First-principles data

Ag2HPO4 (silver hydrogen phosphate) (No. 151) was studied in DFT (r2SCAN) (remark: signs depend on the cell's orientation), where its second-harmonic coefficient (d22) equals -1.33 pm/V.

As measured, LiSb3O8 (P21/c) has a volume of 11.20 Å³/atom (diffraction). Within DFT (r2SCAN), LiSb3O8 (P21/c) is found to have a volume of 11.3 Å³ per atom.

Within DFT (r2SCAN), Ga2CuAsS2 (No. 119) is found to have a shear modulus of 40.8 GPa, a Young's modulus of 105 GPa, a Poisson ratio of 0.28, a density of 4.74 g/cm³, a hydrostatic bulk modulus of 79.6 GPa and a universal anisotropy index of 0.67.

Within hybrid DFT (HSE06), PdFeRbF6 (No. 149) is found to have a theoretical least direct gap of 4.16 eV.

Ga3ZnIr2Ca2 (No. 8) was studied in DFT (r2SCAN), where its unscreened plasma energy of free electrons equals 4.37 eV, its least unscreened plasma energy over polarisations equals 2.05 eV, its lowest plasmon equals 14.11 eV, its plasmonic quality −ε1/ε2 at 633 nm equals 0.73, its sunlight absorbed by an opaque piece equals 39 % and its daylight through a 10 nm film equals 36 %.

Within PET-OMAD-S (machine-learned potential), Al3RuHf2 (No. 166) (remark: without LO-TO splitting) is found to have a highest zone-center phonon frequency of 474 cm⁻¹.

Within r2SCAN with HSE06 band edges, a vacant selenium site (Va(Se)) in La4Si2O7Se3 (No. 141) (under growth conditions most conducive to the defect, on the 4a site at (0, 0.75, 0.12)) (remark: further charges may be stable) is found to have a formation energy with Fermi level at valence band top (charge +2) of -2.20 eV, a formation energy with Fermi level at valence band top (charge +1) of -0.19 eV and a formation energy with Fermi level at valence band top (charge 0) of 2.61 eV.

Within DFT (LDA), InGa6P7 (Imm2) is found to have a volume of 20.4 Å³ per atom.

Au2Y6S (No. 14) was studied in DFT (r2SCAN), where its plasma frequency equals 1.37 eV, its rms Fermi velocity equals 1.61 ×10⁵ m/s, its resistivity times mean free path equals 45.8 ×10⁻¹⁶ Ω m², its lowest plasma frequency equals 1.16 eV, its highest plasma frequency equals 1.62 eV and its resistivity times mean free path along best axis equals 34.9 ×10⁻¹⁶ Ω m².

Within DFT (r2SCAN), SnHfLiS4 (No. 74) is found to have a states at Fermi level with spin-orbit coupling of 0.25 per eV per atom.

Within GLLB-SC, a two-dimensional (2D) nanosheet of InSe (indium monoselenide) is found to have a theoretical smallest direct gap of 2.711 eV.

Within DFT-PBEsol, AlTlCu2OSe3 (No. 1) is found to have a formation energy of -0.54 eV per atom.

a Sn/Si(110) stack was studied in DFT (r2SCAN), where its interface energy equals 0.57 J/m².

Within DFT (r2SCAN), benitoite-type TiBaGe3O9 is found to have an electrons per atom (filled shells, Ge 4p) of 1.0, a band centre from the valence band top (filled shells, Ge 4p) of -3.98 eV, an electrons per atom (filled shells, O 2p) of 5.0 and a band centre from the valence band top (filled shells, O 2p) of -2.18 eV.

Experiment gives unstrained CuBS2 (I-42d) a band gap of 3.61 eV (powder, UV-Vis diffuse reflectance). Within hybrid DFT (HSE06), CuBS2 (No. 122) (strained +1.12% in shear between [110] and [001]) is found to have a theoretical band gap of 2.77 eV.

Within DFT (r2SCAN), the (001) surface of La2Pd2AsPO2 (P4mm) (ending in La over 2 O, La and P) is found to have a work function of 3.19 eV.

Within rev-vdW-DF2, CrMoV2 (No. 225) is found to have a density of states within about 0.4 eV of the Fermi level of 0.971 states/eV per atom.

RuFe3Ta2 (No. 194) was studied in DFT (r2SCAN), where its states at Fermi level with spin-orbit coupling equals 0.94 per eV per atom and its cohesive energy with spin-orbit coupling equals 5.96 eV/atom.

Within HSE06+SOC, p-type conduction in Tl3SbS3 (No. 160) is found to have a Seebeck coefficient at 600 K (doping 1e+18 per cm³) of 635 μV/K, a Seebeck coefficient at 600 K (doping 1e+19 per cm³) of 438 μV/K, a Seebeck coefficient at 600 K (doping 1e+20 per cm³) of 253 μV/K and a Seebeck coefficient at 600 K (doping 1e+21 per cm³) of 122 μV/K.

Mg3AsN (P4/mbm) was studied in hybrid DFT (HSE06), where its electronic permittivity equals 8.55, its refractive index equals 2.92, its birefringence equals 0.003, its reflectance below the gap equals 0.240 and its electronic polarisability equals 12.7 Å³ per formula unit.

Pt2NiO6 (No. 162) (temperature: 600 K) was studied in r2SCAN+U, where its median speed (heat carriers along the best direction) equals 1.9 km/s and its median lifetime (heat carriers along the best direction) equals 9.5 ps.

Within DFT (r2SCAN), Nd2Mn3Sb4S12 (P-1) (remark: without LO-TO splitting) is found to have a highest zone-center phonon frequency of 338 cm⁻¹.

Within r2SCAN+rVV10, Sr2Pd3Bi3 (Immm) is found to have a permittivity at 633 nm (ε1) of 0.25 and a permittivity at 633 nm (ε2) of 12.

Within PET-MAD-S 1.6 (machine-learned potential), AlGaIn5AsSb6 (No. 8) is found to have a shear modulus (Hill average) of 23.20 GPa, a Young's modulus (Hill average) of 59.58 GPa, a highest zone-centre vibration of the computed cell of 310.3 cm⁻¹, an energy of mixing from Ga6AlAsSb6 and In6AlAsSb6 in the Imm2 structure of 3.884 meV/atom, a Poisson's ratio (Hill average) of 0.284 and a Vickers hardness (empirical estimate) of 3.503 GPa.